{"compound": "ordered PbSe0.5Te0.5", "space_group": "P4/mmm", "method": "GFN1-xTB (tight binding)", "volume [Å³/atom]": 28.3}
{"compound": "scheelite SrWO4", "space_group": "I41/a", "method": "r2SCAN meta-GGA", "volume [Å³/atom]": 14.8}
{"compound": "MgCN2", "space_group": "I-42d", "method": "PET-OMat-S (machine-learned potential)", "volume [Å³/atom]": 14.3}
{"compound": "BaVO3", "space_group": "Pm-3m", "method": "r2SCAN meta-GGA", "volume [Å³/atom]": 12.2}
{"compound": "Ba3CeAl2O8", "space_group": "P-3m1", "method": "r2SCAN meta-GGA", "volume [Å³/atom]": 16.2}
{"compound": "Ag3CuSe2", "space_group": "I4_132", "method": "r2SCAN meta-GGA", "volume [Å³/atom]": 20.5}
{"compound": "(NH4)8Ge(TeBr6)3Br6", "space_group": "Pm-3m", "method": "HSE06+D3", "volume [Å³/atom]": 17.0}
{"compound": "Fe15Ni", "space_group": "Pm-3m", "method": "r2SCAN meta-GGA", "volume [Å³/atom]": 11.6}
{"compound": "ZrPtGe", "space_group": "F-43m", "method": "r2SCAN meta-GGA", "volume [Å³/atom]": 19.6, "experimental value": "ZrPtGe (Pnma): volume = 16.91 Å³/atom (295 K, diffraction)"}
{"compound": "Ba3Ca", "space_group": "P4/mmm", "method": "DFT-LDA", "volume [Å³/atom]": 49.5}
{"compound": "CaZnHgF6", "space_group": "Imm2", "method": "r2SCAN meta-GGA", "volume [Å³/atom]": 12.6}
{"compound": "C8H8O3", "space_group": "Cc", "method": "r2SCAN+rVV10", "volume [Å³/atom]": 9.0, "experimental value": "volume = 9.93 Å³/atom (298 K, diffraction)"}
{"compound": "Cu2RuO5", "space_group": "C2/m", "method": "r2SCAN+U", "volume [Å³/atom]": 13.3}
{"compound": "Cs2AgBiCl6 double perovskite", "system": "(001) biaxial strain, ε = -1.6%", "method": "mBEEF", "volume [Å³/atom]": 32.4, "experimental value": "unstrained Cs2AgBiCl6 (Fm-3m): volume = 31.43 Å³/atom (293 K, diffraction)"}
{"compound": "Ti3TeSe6", "space_group": "P-3m1", "method": "r2SCAN+rVV10", "volume [Å³/atom]": 23.6}
{"compound": "C5H11CuNO7S", "space_group": "P2_1", "method": "r2SCAN+rVV10", "volume [Å³/atom]": 8.9, "experimental value": "volume = 9.38 Å³/atom (293 K, diffraction)"}
{"compound": "Sr3Fe2SnO9", "space_group": "P-3m1", "method": "DFT (PBEsol)", "volume [Å³/atom]": 11.8}
{"compound": "CaTiSeO6", "space_group": "P-31m", "method": "DFT (PBEsol)", "volume [Å³/atom]": 12.5}
{"compound": "Sc2PoS2", "space_group": "Immm", "method": "r2SCAN+rVV10", "volume [Å³/atom]": 25.6}
{"compound": "VSn2TaTe7Se", "space_group": "Pm", "system": "4 GPa", "method": "r2SCAN+D3(BJ)", "volume [Å³/atom]": 26.1}
{"compound": "Sc3Co2Ga", "space_group": "P4/mmm", "method": "r2SCAN meta-GGA", "volume [Å³/atom]": 16.7}
{"compound": "IrNiCu2", "space_group": "P4mm", "method": "r2SCAN meta-GGA", "volume [Å³/atom]": 12.0}
{"compound": "β-ZrSi", "space_group": "Cmcm", "method": "PET-OMat-S (machine-learned potential)", "volume [Å³/atom]": 17.7, "experimental value": "volume = 17.49 Å³/atom (diffraction)"}
{"compound": "PtCoPb2O6", "space_group": "R-3", "method": "DFT (PBEsol)", "remark": "doubtful", "volume [Å³/atom]": 11.6}